compound	symmetry	case	method	remark	result	experimental value
C<sub>12</sub>H<sub>24</sub>N<sub>3</sub>O<sub>12</sub>Sm	No. 146	-	HSE06 hybrid DFT	4f levels left out	computed least direct gap 6.71 eV	-
mercury thioindate thiospinel	-	on the r2SCAN structure	DD-r2SCANH with spin-orbit coupling	-	computed least direct gap 1.88 eV	smallest direct gap = 1.75 eV (optical reflection)
MoO<sub>2</sub>(HPO<sub>4</sub>)·H<sub>2</sub>O	No. 11	-	GW (G0W0@r2SCAN)	-	computed least direct gap 6.19 eV; quasiparticle weight at valence top 0.77; quasiparticle weight at conduction bottom 0.79; computed band gap with spin-orbit coupling 5.99 eV; computed least direct gap with spin-orbit coupling 6.19 eV	-
K<sub>2</sub>Cu<sub>3</sub>ZrF<sub>12</sub>	No. 5	-	r2SCAN+U	-	computed least direct gap 3.13 eV	-
orthorhombic zinc monoantimonide	-	-	HSE06 hybrid DFT	-	computed least direct gap 1.00 eV; computed band gap with spin-orbit coupling 0.56 eV	band gap = 0.56 eV (orthorhombic, 0 K)
RbErCdBr<sub>6</sub>	No. 163	-	HSE06 hybrid DFT	4f levels left out	computed least direct gap 4.69 eV	-
CsTi<sub>2</sub>(PO<sub>3</sub>F)<sub>2</sub>(PO<sub>4</sub>)F<sub>2</sub>	No. 13	-	HSE06 hybrid DFT	-	computed least direct gap 4.66 eV; computed band gap with spin-orbit coupling 4.66 eV	-
C14H17N5OS2Zn	P-1	-	HSE06 hybrid DFT	-	computed least direct gap 3.24 eV; computed band gap with spin-orbit coupling 3.24 eV	-
C<sub>12</sub>H<sub>9</sub>BrN<sub>2</sub>O<sub>2</sub>S	No. 2	-	HSE06 hybrid DFT	-	computed least direct gap 3.52 eV; computed band gap with spin-orbit coupling 3.40 eV	-
MgAl<sub>2</sub>GeN<sub>4</sub>	No. 121	-	HSE06 hybrid DFT	-	computed least direct gap 4.73 eV	-
Rb3K2InCl6	C2/m	-	HSE06 hybrid DFT	-	computed least direct gap 4.37 eV; computed band gap with spin-orbit coupling 4.23 eV	-
Ba<sub>3</sub>Sr<sub>3</sub>Sb<sub>2</sub>As<sub>4</sub>	No. 189	-	HSE06 hybrid DFT	-	computed least direct gap 1.18 eV; computed band gap with spin-orbit coupling 0.55 eV; computed least direct gap with spin-orbit coupling 1.15 eV	-
Fe2VAl	Fm-3m	-	HSE06 hybrid DFT	-	computed least direct gap 1.37 eV; computed band gap with spin-orbit coupling 1.11 eV; computed least direct gap with spin-orbit coupling 1.37 eV	-
C<sub>18</sub>H<sub>14</sub>N<sub>2</sub>O<sub>4</sub>	No. 2	-	HSE06 hybrid DFT	-	computed least direct gap 4.07 eV; computed band gap with spin-orbit coupling 4.04 eV	-
MgCdZn2S4	Pc	-	r2SCAN meta-GGA	-	computed least direct gap 2.71 eV	-
Rb<sub>2</sub>NaEuF<sub>6</sub>	No. 87	-	HSE06 hybrid DFT	-	computed least direct gap 5.23 eV	-